r²SCAN+rVV10 predicts that CsLiMgI4 (space group I222) has a computed E$_{g}$ (direct) of 4.63 eV. r²SCAN+rVV10 predicts that Li$_{2}$Nb$_{2}$Rh$_{3}$ (space group I4/mmm, tetragonal) has a magnetization M of 0.00 Bohr magnetons per atom. r²SCAN gives LaCo2Al9 (space group P6/mmm) a ρ$_{calc}$ of 4.06 g/cm3, an energy relative to competing phases of -13 meV atom⁻¹, an E$_{coh}$ per atom of 4.23 eV/atom and a total DOS at the Fermi energy of 0.30 per eV per atom. WC predicts that a two-dimensional crystal of CdI2-type hafnium diselenide (layer number N = 1) has a surface electron affinity (EA) of 5.05 eV. r²SCAN gives UIr3 (space group Pm-3m) a r2SCAN square-wire resistivity ρ (w = 8 nm, T = 300 K) of 43.4 μΩ·cm. r²SCAN+rVV10 predicts that MnVTe2 (space group P-3m1) has an electron DOS mass of 1.99 m_0, an electron effective mass in the lightest direction of 0.92 m_0, a heaviest principal electron mass of 2.30 m_0, a splitting between the lowest and next conduction bands at the conduction band minimum of 0.26 eV, a m*$_{DOS}$,h of 0.77 m_0 and a minimum eigenvalue of the hole effective-mass tensor of 0.52 m_0. rev-vdW-DF2 predicts that Tl$_{2}$GeBr$_{6}$ (space group Fm$\bar{3}$m, cubic) has a ρ$_{calc}$ of 5.95 g/cm3 and an energy relative to competing phases of 25 meV atom⁻¹. r²SCAN gives NaTiO(BO$_{3}$) (space group Pnma, orthorhombic) a magnetization M of 0.00 Bohr magnetons per atom. PBEsol predicts that rhombohedral lanthanum aluminate has an a-axis lattice constant of 5.353 angstrom, a length of lattice vector c of 13.04 angstrom, a ρ$_{calc}$ of 6.583 g/cm3 and a mean nearest-neighbour distance of 2.016 angstrom. Experiment gives LaAlO3 (R-3c) a = 3.79 Å (pseudo-cubic perovskite, single crystal, pseudo-cubic lattice parameter) and a density of 6.51 g/cm³ (rhombohedral perovskite). r²SCAN+rVV10 predicts that antifluorite sodium telluride has a magnetization M of 0.00 Bohr magnetons per atom. PET-OMAD-S (machine-learned potential) gives cubic barium stannate (under 20 GPa pressure) (remark: without LO-TO splitting) a highest-frequency Γ mode without LO–TO splitting of 768 cm⁻¹. Experimentally, BaSnO3 (cubic perovskite, Pm-3m) has a highest zone-centre phonon of 723 cm⁻¹ (single crystal, LO3 mode, flux-grown, far-IR spectroscopy). HSE06 gives K4P3H7 (space group R3) a computed E$_{gap}$ of 3.82 eV. r²SCAN+rVV10 predicts that MnPdPt$_{2}$ (space group P4/mmm, tetragonal) has a ρ$_{calc}$ of 15.58 g/cm3, an energy relative to competing phases of -1 meV atom⁻¹, an E$_{coh}$ per atom of 5.50 eV/atom and a total DOS at the Fermi energy of 0.79 per eV per atom. PET-OMat-S+D3(BJ) (machine-learned potential) gives a two-dimensional crystal of In$_{3}$GaTe$_{2}$Se$_{2}$ (space group Cm, monoclinic) (layer number N = 1) a cleavage energy E$_{cl}$ of 0.30 J/m^2. PBEsol gives VIrSn$_{4}$ (space group I4/mcm, tetragonal) a mean atomic volume of 20.5 Å3/atom. PET-OMAD-S (machine-learned potential) gives InGa$_{2}$AlAs$_{4}$ (space group P$\bar{4}$m2, tetragonal) a shear modulus (VRH average) of 31.65 GPa, a Hill-averaged Young's modulus of 81.09 GPa, an elastic constant C$_{11}$ of 110.7 GPa, an elastic constant C$_{12}$ of 26.40 GPa, an elastic constant C$_{13}$ of 47.84 GPa and an elastic constant C$_{33}$ of 90.11 GPa. r²SCAN predicts that NiSiP4 (space group P21212) (no spin) has a ρ$_{calc}$ of 3.91 g/cm3, an E$_{coh}$ per atom of 4.09 eV/atom and a total DOS at the Fermi energy of 0.084 per eV per atom. HSE06 gives alpha-lithium gallate a computed E$_{gap}$ of 5.93 eV. In the lab, LiGaO2 (Pna21) shows a band gap of 5.2 eV. linear response in r²SCAN gives Mg$_{3}$Ti$_{2}$B$_{10}$ (space group P6/mmm, hexagonal) a λ$_{ep}$ (r2SCAN) of 0.43. PBE gives NaMnSe$_{2}$ (space group I$\bar{4}$2d, tetragonal) a ρ$_{calc}$ of 4.00 g/cm3, an energy relative to competing phases of 105 meV atom⁻¹, an E$_{coh}$ per atom of 3.19 eV/atom and a total DOS at the Fermi energy of 0.14 per eV per atom. LDA gives YCd (space group Pm-3m) a N(E) within ~0.2 eV of E$_{F}$ of 1.217 states/eV per atom and an average band velocity magnitude at E$_{F}$ of 2.791 10⁵ m/s. r²SCAN predicts that Cs$_{2}$BaSrCl$_{6}$ (space group Fm$\bar{3}$m, cubic) has a computed E$_{gap}$ of 5.56 eV. r²SCAN gives BeNi2F6 (space group P42/mnm) a largest atomic magnetic moment of 1.72 Bohr magnetons, a μ_0M_s of 0.00 T and a lowest energy among non-FM spin configurations, referenced to FM of -2 meV per magnetic atom. r²SCAN+rVV10 gives CsCl-type rubidium iodide (space group Pm$\bar{3}$m, cubic) a mean atomic volume of 41.7 Å3/atom. In experiments on RbI (Fm-3m), the volume is 49.47 Å³/atom (diffraction).